Simulation summary

- RhCo₂Ni₈ (space group C2/m): PET-OMat-S (machine-learned potential) Voigt–Reuss–Hill shear modulus 94.72 GPa, Young's modulus (Voigt–Reuss–Hill average) 244.2 GPa, Poisson's ratio (Hill) 0.289, longitudinal wave velocity of the polycrystalline aggregate 5.841 km/s, shear sound speed (polycrystalline) 3.183 km/s, ΘD (elastic) 473.2 K
- AgPtRhO4 (space group Imma): DFT-r2SCAN Bader volume averaged over Ag sites 19.9 Å3, Bader volume averaged over Pt sites 13.5 Å3, Bader volume averaged over Rh sites 12.6 Å3, Bader volume averaged over O sites 10.5 Å3
- Rh(100) contact to single-layer SnSe: r2SCAN+rVV10 with HSE06 band edges (remark: the sheet didn't stay whole; this method failed a lab check: a barrier's change between two contacts, against spectra) barrier height ΦBn 0.386 eV, barrier height ΦBp 1.16 eV
- Ni–W–Cu metallic glass (72 at.% Ni, 22 at.% W and 6 at.% Cu): DFT-r2SCAN (remark: a learned potential made the glass) volumetric mass density 12.180 g cm⁻³, average atomic coordination 12.328, avg. bond length 2.546 Å, energy of formation from the elements 0.129 eV atom⁻¹
- AuNiSb₂ (space group P3̄m1): r2SCAN+rVV10 average volume per atom 20.1 Å³/atom
- rock-salt MnN (space group Fm-3m), at 300 K: DFT-r2SCAN (remark: metallic, and in good metals electrons carry most of the heat; the lattice part leaves out scattering by electrons, so may be too high) κph 26 W/(m K), phonon thermal conductivity of the isotopically pure crystal 26 W/(m K), phonon thermal conductivity κph in grains of size 100 nm 17 W/(m K), phonon thermal diffusivity 7.2 mm²/s, CV/V 3.66 MJ/(m³ K), specific-heat-weighted anharmonic phonon linewidth in percent of frequency 1.4
- SrRh2InSn (space group P4/nmm): DFT-r2SCAN plasma frequency ωp 4.00 eV, root-mean-square Fermi velocity 5.50 ×10⁵ m/s, ρ·λ 18.0 ×10⁻¹⁶ Ω m², minimum unscreened plasma frequency 3.68 eV, max. plasma freq. 4.15 eV, resistivity–mean free path product along the best axis 15.9 ×10⁻¹⁶ Ω m²
- RbLiGaI₃ (space group P2₁/m): r2SCAN+rVV10 energy above the convex hull 92 meV atom⁻¹, cohesive energy 2.73 eV atom⁻¹, ρ_calc 3.84 g cm⁻³, formation energy with SOC -1.080 eV atom⁻¹
- InGaAlSb3 (space group P3m1): r2SCAN0 computed energy band gap 1.36 eV
- Sr₆BiAl(BO₃)₆ (space group R3̄): DFT-r2SCAN ΔEf -2.93 eV atom⁻¹
- HfPdPtZn (space group I-4m2): DFT-r2SCAN bulk modulus B 184 GPa
- YAuSi (space group P6₃mc), (112̄0) slab, film thickness 4.3 Å: DFT-r2SCAN surface energy σ 1.41 J m-2
- dhcp Pd (space group P6₃/mmc), uniaxial strain ε = -1.6% along [112̄0]: MEAM (force field) lowest q = 0 optical phonon frequency ν_opt (minus sign if imaginary) 60.17 1/cm
- hcp Rh (space group P6₃/mmc), 4 GPa: DFT (LDA) average volume per atom 13.1 Å³/atom [experimental value: Rh (Fm-3m) at ambient pressure: volume = 13.75 Å³/atom (diffraction)]
- BaPd₃Cu₂ (space group P6/mmm): DFT-r2SCAN spectral reflectance R(λ) at 450 nm 58 %, spectral reflectance R(λ) at 550 nm 55 %, spectral reflectance R(λ) at 633 nm 55 %, spectral reflectance R(λ) at 650 nm 55 %
- VPdAu (space group Pmmm), +1% uniaxial strain along [001]: DFT-PBEsol average volume per atom 14.7 Å³/atom
- Th3Fe14Be (space group P-62m): DFT-r2SCAN largest site-resolved magnetic moment 2.69 Bohr magnetons, net magnetization 1.37 T, magnitude of the spin polarisation P at the Fermi energy 58 %, energetic preference for ferromagnetism over the lowest-lying alternative ordering 46 meV per magnetic atom
- Ba₂Sn (space group Pnma), (100) slab, terminated by Ba over Ba: DFT-r2SCAN change in distance of the outermost Ba atoms from the slab midplane on relaxation -0.60 Å
- BiCuOTe (space group P4/nmm): HSE06 with spin–orbit coupling Seebeck coefficient along a at zero doping and T = 300 K -42 uV/K, Seebeck coefficient along a at zero doping and T = 600 K -27 uV/K, Seebeck coefficient along a at zero doping and T = 900 K -15 uV/K, intrinsic Scc(300 K) -178 uV/K, intrinsic Scc(600 K) -186 uV/K, intrinsic Scc(900 K) -188 uV/K
- CaHfN2 (space group I41/amd): DFT-PBEsol (remark: without LO-TO splitting) maximum zone-center phonon frequency (no LO-TO splitting) 552 1/cm
- Mg₂WO₅ (space group Cmcm): DFT-r2SCAN (remark: doubtful: two programs disagree under PBEsol) lowest q = 0 optical phonon frequency ν_opt (minus sign if imaginary) 15.39 1/cm
- Ti₁₂Zn₃Sb (space group Pmmm): DFT-r2SCAN principal EFG component Vzz at the Sb site 2.20 ×10²¹ V/m², Sb quadrupolar asymmetry parameter ηQ 0.05, magnitude of e²qQ/h at the Sb site 28.9 MHz, highest nuclear quadrupole resonance frequency of antimony 8.67 MHz
- ScTa4B6 (space group Cmmm): DFT-r2SCAN plasma frequency ωp 3.73 eV, root-mean-square Fermi velocity 5.88 ×10⁵ m/s, ρ·λ 22.0 ×10⁻¹⁶ Ω m², minimum unscreened plasma frequency 2.88 eV, max. plasma freq. 4.80 eV, resistivity–mean free path product along the best axis 14.0 ×10⁻¹⁶ Ω m²
- CaHgO₂ (space group R3̄m): r2SCAN shifted to the HSE06 gap refractive index extrapolated to infinite wavelength 2.00, high-frequency relative permittivity 4.00, 589 nm refractive index 2.06, birefringence in the long-wavelength limit 0.337, Δn at 589 nm 0.378, Abbe no. 23